Calculated properties

Q: What does OFR2 give for TaMoS3Te (space group P3m1) (-2% biaxial strain in the (0001) plane)?
A: The calculated band gap Eg is 0.00 eV.

Task: estimate the HSE06 result for La3Si2O (space group C2/c).
Answer: calculated band gap Eg 0.00 eV

Task: estimate the r²SCAN result for Ta2V3Mo3 (space group Immm).
Answer: calculated band gap Eg 0.00 eV

Task: estimate the r²SCAN result for Ba2Ge2Bi (space group P21/c).
Answer: calculated band gap Eg 0.61 eV

Q: What does HSE06 give for Ga2SiSe (space group Fdd2)?
A: The calculated band gap Eg is 1.79 eV.

Q: What does r²SCAN+U give for Fe4O5 (space group Cmcm)?
A: The calculated band gap Eg is 1.18 eV.

Q: What does PBEsol give for Al4PAsBiSb (space group Pm)?
A: The calculated band gap Eg is 0.00 eV.

Task: estimate the HSE06 result for RbSrSb (space group Pnma).
Answer: calculated band gap Eg 2.01 eV

Q: What does r²SCAN give for LaScZn2Al2 (space group P-3m1)?
A: The calculated band gap Eg is 0.00 eV.

Task: estimate the r²SCAN result for La21Fe8C12Bi7 (space group Fm-3m).
Answer: calculated band gap Eg 0.00 eV

Q: What does r²SCAN give for ZnNi2SbO6 (space group R3)?
A: The calculated band gap Eg is 0.46 eV.

Task: estimate the HSE06 result for CsAgFeF6 (space group Pnma).
Answer: calculated band gap Eg 2.48 eV

Q: What does r²SCAN give for Rh6PdPt (space group C2/m)?
A: The calculated band gap Eg is 0.00 eV.

Task: estimate the HSE06 result for Pb3Te2Se (space group P-3m1).
Answer: calculated band gap Eg 1.00 eV

Task: estimate the DD-PBE0 result for F (space group I4/m) (at 0.5 GPa).
Answer: calculated band gap Eg 12.69 eV

Task: estimate the HSE06 result for Fr2SbAs2 (space group C2/m).
Answer: calculated band gap Eg 0.93 eV

Q: What does HSE06 give for LaAsTe (space group P4/nmm)?
A: The calculated band gap Eg is 0.00 eV.

Q: What does mBEEF give for NbMoSi2 (space group P3m1) (on the lattice of NbMoAs2)?
A: The calculated band gap Eg is 0.00 eV.

Task: estimate the PBEsol result for Nb6IrSn (space group Pm-3).
Answer: calculated band gap Eg 0.00 eV

Task: estimate the GW (G₀W₀@PBE) result for the (010) surface plane of AuSnInSe3 (space group Cmcm) (13.9 Å film).
Answer: calculated band gap Eg 1.56 eV

Task: estimate the HSE06 result for BaS2F10 (space group C2/c).
Answer: calculated band gap Eg 6.39 eV

Q: What does EV93 give for Cs2Bi2O5 (space group P1)?
A: The calculated band gap Eg is 1.74 eV.

Q: What does r²SCAN give for SrCr2O7 (space group P21/c) (no spin)?
A: The calculated band gap Eg is 2.86 eV.

Q: What does HSE06 give for YBrF2 (space group R-3m)?
A: The calculated band gap Eg is 6.19 eV.

Q: What does HISS give for Pd5Pb (space group C2/m)?
A: The calculated band gap Eg is 0.00 eV.

Q: What does HISS+SOC give for LaScCu2O4 (space group P-3m1)?
A: The calculated band gap Eg is 4.14 eV.

Q: What does r²SCAN give for Co4As3PSeS3 (space group R3)?
A: The calculated band gap Eg is 1.12 eV.

Task: estimate the SCAN result for hexagonal Pr2O3 (remark: 4f levels left out).
Answer: calculated band gap Eg 4.16 eV
As measured, Pr2O3 (P-3m1) has a band gap of 3.9 eV (single crystal, optical absorption edge).

Q: What does HSE06 give for Cs2Cu2VTe4 (space group C222)?
A: The calculated band gap Eg is 0.37 eV.

Task: estimate the HSE06 result for LaNiF5 (space group C2/c).
Answer: calculated band gap Eg 6.37 eV

Q: What does HSE06 give for Ca2Co2Cu (space group Immm)?
A: The calculated band gap Eg is 0.00 eV.

Q: What does r²SCAN give for Pd8Pt2In (space group C2/m)?
A: The calculated band gap Eg is 0.00 eV.